First-principles data

Compound, Symmetry, Case, Method, Remark, Result, measured
BiRb3F6, R3, "neutral vacant Rb site (site 3 of 3), relative to the pure elements, supercell of 30 atoms", GGA-PBEsol, -, defect formation energy 4.53 eV, -
VInF4, C2/c, -, r²SCAN+U, -, shortest V–F bond length 1.90 angstrom; shortest In–F bond length 2.47 angstrom, -
YMnO4, I41/amd, -, r²SCAN+U, -, effective hole mass parallel to the ab plane 4.8 m_0; hole mass parallel to the c-axis 4.9 m_0, -
PbFCl-type strontium fluorochloride, -, -, vdW-DF-cx, -, cell volume per atom 19.4 Å3/atom, volume = 19.74 Å³/atom (diffraction)
ordered In0.5Ga0.5N, Pna21, -, r²SCAN+rVV10, -, cell volume per atom 13.2 Å3/atom, -
Al3Cu3Zr2Sc, Amm2, -, r²SCAN+SOC, doubtful: it includes the strain energy of another functional's geometry, formation energy -0.49 eV atom⁻¹, -
Al4ZnO7, C2/c, n-type carriers, HSE06 + spin-orbit coupling, -, maximum power factor per unit relaxation time (PF/τ) at room temperature 2.7 ×10¹⁰ W/(m K² s); maximum power factor per unit relaxation time (PF/τ) at 600 K 7.4 ×10¹⁰ W/(m K² s); maximum power factor per unit relaxation time (PF/τ) at 900 K 14 ×10¹⁰ W/(m K² s), -
GaRhFeTi, F-43m, -, revTPSS, -, cell volume per atom 12.9 Å3/atom, -